Computed values

| crystal | symmetry | method | result | expt. |
|---|---|---|---|---|
| Co2 O24 P6 V3 W1 | P1 | r2SCAN+U shifted to the HSE06 gap | refractive index extrapolated to infinite wavelength 1.82; ε<sub>inf</sub> 3.31; refractive index n (λ = 589 nm) 1.96; optical birefringence (λ → ∞) 0.051; optical birefringence at 589 nm 0.122; E<sub>onset</sub> (direct absorption, α = 1/μm) 2.16 eV | - |
| Mg1 Ni2 Sn2 | Pmmn | the bands' velocities (r2SCAN, with PBEsol's spin-orbit correction) | plasma frequency (r2SCAN, with any SOC correction) 5.12 eV | - |
| Y6Ga2S3 | C2/m | r²SCAN | Y 4d projected DOS at the Fermi level (states/eV per Y atom) 0.70; Ga 4s projected DOS at the Fermi level (states/eV per Ga atom) 0.002; Ga 4p projected DOS at the Fermi level (states/eV per Ga atom) 0.52; S 3p projected DOS at the Fermi level (states/eV per S atom) 0.048 | - |
| fergusonite LaNbO<sub>4</sub> | - | HSEsol | calculated bandgap 5.18 eV | band gap 4.35 eV (monoclinic fergusonite, powder, UV-vis diffuse reflectance) |
| As2 Ba3 N1 Sr1 | Immm | r2SCAN+rVV10 | net magnetic moment μ 0.00 μB per atom | - |
| Cu4 P10 Sn1 | R3m | r2SCAN shifted to the HSE06 gap | calculated offset of the absorption onset above the band gap 0.65 eV; E<sub>onset</sub> (direct absorption, α = 10/μm) 1.91 eV; α<sub>dir</sub>(589 nm) 19 per μm; theoretical maximum power conversion efficiency of a 0.5 μm thick solar cell from direct absorption 15.9 % | - |
| Ga4 Gd2 In1 Pt3 | Cmc2<sub>1</sub> | r²SCAN | C<sub>11</sub> 194 GPa; C<sub>12</sub> 96.8 GPa; C<sub>13</sub> 97.0 GPa; C<sub>22</sub> 178 GPa; C<sub>23</sub> 78.0 GPa; C<sub>33</sub> 156 GPa | - |
| wurtzite-stannite Cu<sub>2</sub>MnGeSe<sub>4</sub> | - | r²SCAN | heat of formation -0.45 eV atom⁻¹ | - |